First-principles data

1. Mg11Cd4SnTe16 (space group #121), temperature: 300: PET-OMAD, anharmonic (SCPH), at 300 K, on a structure that the potential relaxed and DFT didn't SCPH atomic volume at 300 K using a machine learning interatomic potential 34.37 Å³/atom, SCPH vibrational entropy S_vib at 300 K (MLIP) 1354 J/(mol K)
2. TiTa4B10 (space group #191), temperature: 300: PET-MAD, anharmonic (SCPH), at 300 K, on a structure that the potential relaxed and DFT didn't SCPH atomic volume at 300 K using a machine learning interatomic potential 9.10 Å³/atom, SCPH vibrational entropy S_vib at 300 K (MLIP) 214 J/(mol K)
3. Cu8In6RhSnO16 (space group #166), temperature: 300: PET-OMAD, anharmonic (SCPH), at 300 K, on a structure that the potential relaxed and DFT didn't SCPH atomic volume at 300 K using a machine learning interatomic potential 13.52 Å³/atom, SCPH vibrational entropy S_vib at 300 K (MLIP) 794 J/(mol K)
4. Mg2In7 (space group #162), temperature: 300: PET-MAD, anharmonic (SCPH), at 300 K, on a structure that the potential relaxed and DFT didn't SCPH atomic volume at 300 K using a machine learning interatomic potential 25.23 Å³/atom, SCPH vibrational entropy S_vib at 300 K (MLIP) 450.0 J/(mol K)
5. Ca3SbN (space group Pm-3m), temperature: 300: PET-OMAD, anharmonic (SCPH), at 300 K, on a structure that the potential relaxed and DFT didn't SCPH atomic volume at 300 K using a machine learning interatomic potential 22.46 Å³/atom, SCPH vibrational entropy S_vib at 300 K (MLIP) 152.0 J/(mol K); vs experimental value: volume 22.87 Å³/atom (diffraction)
6. BaCuTeF (space group #129), temperature: 300: PET-MAD, anharmonic (SCPH), at 300 K, on a structure that the potential relaxed and DFT didn't SCPH atomic volume at 300 K using a machine learning interatomic potential 23.34 Å³/atom, SCPH vibrational entropy S_vib at 300 K (MLIP) 165.6 J/(mol K)
7. YCo2Ga3 (space group #191), temperature: 300: PET-OMat, anharmonic (SCPH), at 300 K, on a structure that the potential relaxed and DFT didn't SCPH atomic volume at 300 K using a machine learning interatomic potential 15.98 Å³/atom, SCPH vibrational entropy S_vib at 300 K (MLIP) 208.8 J/(mol K)
8. Y7Pt3 (space group P63mc), temperature: 300: PET-OMat, anharmonic (SCPH), at 300 K, on a structure that the potential relaxed and DFT didn't SCPH atomic volume at 300 K using a machine learning interatomic potential 27.17 Å³/atom, SCPH vibrational entropy S_vib at 300 K (MLIP) 457 J/(mol K)
9. Hf6NiGa2 (space group #189), temperature: 300: PET-MAD, anharmonic (SCPH), at 300 K, on a structure that the potential relaxed and DFT didn't SCPH atomic volume at 300 K using a machine learning interatomic potential 19.29 Å³/atom, SCPH vibrational entropy S_vib at 300 K (MLIP) 355.5 J/(mol K)
10. Hf15Ti16CoAl16 (space group P-3m1), temperature: 300: PET-OMat, anharmonic (SCPH), at 300 K, on a structure that the potential relaxed and DFT didn't SCPH atomic volume at 300 K using a machine learning interatomic potential 18.15 Å³/atom, SCPH vibrational entropy S_vib at 300 K (MLIP) 1507 J/(mol K)
11. KIrSe2 (space group #166), temperature: 300: PET-OMAD, anharmonic (SCPH), at 300 K, on a structure that the potential relaxed and DFT didn't SCPH atomic volume at 300 K using a machine learning interatomic potential 22.57 Å³/atom, SCPH vibrational entropy S_vib at 300 K (MLIP) 140.0 J/(mol K)
12. BaPb6Sn2 (space group #123), temperature: 300: PET-OMAD, anharmonic (SCPH), at 300 K, on a structure that the potential relaxed and DFT didn't SCPH atomic volume at 300 K using a machine learning interatomic potential 32.66 Å³/atom, SCPH vibrational entropy S_vib at 300 K (MLIP) 536.4 J/(mol K)
13. TcO3 (space group Pm-3m), temperature: 300: PET-MAD, anharmonic (SCPH), at 300 K, on a structure that the potential relaxed and DFT didn't SCPH atomic volume at 300 K using a machine learning interatomic potential 13.08 Å³/atom, SCPH vibrational entropy S_vib at 300 K (MLIP) 66.8 J/(mol K)
14. ordered Sr0.75Ca0.25S (space group #65), temperature: 300: PET-OMAD, anharmonic (SCPH), at 300 K, on a structure that the potential relaxed and DFT didn't SCPH atomic volume at 300 K using a machine learning interatomic potential 25.89 Å³/atom, SCPH vibrational entropy S_vib at 300 K (MLIP) 66.0 J/(mol K)
15. Zr3Ag4Zn2 (space group Cccm), temperature: 300: PET-OMAD, anharmonic (SCPH), at 300 K, on a structure that the potential relaxed and DFT didn't SCPH atomic volume at 300 K using a machine learning interatomic potential 17.69 Å³/atom, SCPH vibrational entropy S_vib at 300 K (MLIP) 340.2 J/(mol K)
16. Li2PbGeS4 (space group #121), temperature: 300: PET-MAD, anharmonic (SCPH), at 300 K, on a structure that the potential relaxed and DFT didn't SCPH atomic volume at 300 K using a machine learning interatomic potential 21.45 Å³/atom, SCPH vibrational entropy S_vib at 300 K (MLIP) 248.0 J/(mol K)